Computed values

* Ca$_2$La$_2$O$_2$S$_3$ (space group No. 12): DFT-PBEsol (remark: doubtful: it relaxed to a cell whose proportions differ from the given one's by over 8%) incompressibility 67 GPa
* SrCu2GeSi (space group I4mm): DFT-PBEsol incompressibility 89 GPa
* LuHf3Be4Ge4 (space group Fmm2): DFT (r2SCAN) incompressibility 133 GPa
* Ti$_5$MnAl$_2$ (space group No. 139): DFT (r2SCAN) incompressibility 99 GPa
* BeS (space group No. 164): r2SCAN+rVV10 incompressibility 42 GPa [experiment: BeS (F-43m): bulk modulus = 105 GPa]
* Tl$_2$Au$_4$S$_3$ (space group No. 59): DFT (r2SCAN) incompressibility 28 GPa
* Zr4In2BN (space group P-3m1): MACE-MPA-0 (machine-learned potential) incompressibility 114 GPa
* ordered Cd$_{0.2}$Zn$_{0.8}$S$_{0.8}$Te$_{0.2}$ (space group No. 160): PET-MAD-S 1.6+D3(BJ) (machine-learned potential) incompressibility 66 GPa
* Ba$_2$Sc$_2$Mg$_{15}$ (space group No. 166): DFT (r2SCAN) incompressibility 33 GPa
* K$_3$Cu$_3$Ta$_2$S$_8$ (space group No. 15): r2SCAN+rVV10 incompressibility 21 GPa
* ordered PbSe$_{0.5}$S$_{0.25}$Te$_{0.25}$ (space group No. 8): DFT (LDA) incompressibility 57 GPa
* CaScCu$_2$Ge$_2$ (space group No. 164): DFT (r2SCAN) incompressibility 79 GPa
* La$_3$RhSe$_2$ (space group No. 139): DFT (r2SCAN) incompressibility 65 GPa
* Mg$_3$Mn$_5$O$_4$(BO$_3$)$_4$ (space group No. 1): r2SCAN+U incompressibility 134 GPa
* Bi$_2$O$_2$Te (space group No. 69): DFT-PBEsol incompressibility 81 GPa
* L10 CrPt: DFT (r2SCAN) incompressibility 197 GPa
* Hg(NH$_2$)Cl (space group No. 51): r2SCAN+rVV10 incompressibility 38 GPa
* Rh$_4$IrPt$_3$ (space group No. 12): DFT (r2SCAN) incompressibility 291 GPa
* Sr$_4$RhNbO$_8$ (space group No. 65): DFT (r2SCAN) incompressibility 141 GPa
* LaCoRuSi2 (space group I-4m2): DFT (r2SCAN) incompressibility 123 GPa
* Sc$_6$Co$_2$Si (space group No. 71): DFT (r2SCAN) incompressibility 86 GPa
* ordered K$_{0.5}$Li$_{0.5}$ZnAs (space group No. 164): r2SCAN+rVV10 incompressibility 43 GPa
* CoNiAs (space group No. 216): DFT (r2SCAN) (remark: doubtful: the cells may be in different spin or electronic states, so their differences needn't come from the stated change) incompressibility 183 GPa
* BaMn$_2$As$_2$ (space group No. 139): DFT (r2SCAN) incompressibility 50 GPa